First-principles data

r2SCANh gives Ba3InO4Cl (P-43m) an average volume per atom of 22.5 A^3/atom. r2SCAN gives Li2N4WZr (I-4) a ρ_calc of 5.39 g/cm³, an E_hull (compound itself excluded from the hull) of 78 meV/atom and a cohesion energy of 5.54 eV/atom. As measured, unstrained HfO2 (phase not stated) has an electronic permittivity of 4 (refractive index squared) and a refractive index of 1.95 (infrared). PBEsol gives rutile HfO2 (-2% strain applied along the [100] axis) a minimum optical phonon frequency ω_min at the Γ point (imaginary modes negative) of 96.08 cm^-1, an average high-frequency dielectric constant of 4.732 and a directionally averaged long-wavelength refractive index of 2.175. r2SCAN+rVV10 gives As3Cs3GeNa2 (P-62m) an average volume per atom of 35.0 A^3/atom. r2SCAN+rVV10 predicts that (C2H3N)2(Br2) (C2/m) has a calculated minimum direct energy gap of 2.79 eV. SevenNet-l3i5 (machine-learned potential) gives CaSb2Zn2 (P-3m1) (under biaxial strain of -0.5% in the (0001) plane) a strain energy Es of 0.293 meV/atom and an average in-plane stress (tensile positive) of -0.358 GPa. Experimentally, Ba (Im-3m) at ambient pressure has a volume of 62.50 Å³/atom (5 K, diffraction). r2SCAN gives body-centered cubic Ba (at 3 GPa) an average volume per atom of 50.5 A^3/atom. PBEsol gives A15 SiV3 (Pm-3n) a minimum optical phonon frequency ω_min at the Γ point (imaginary modes negative) of 94.57 cm^-1.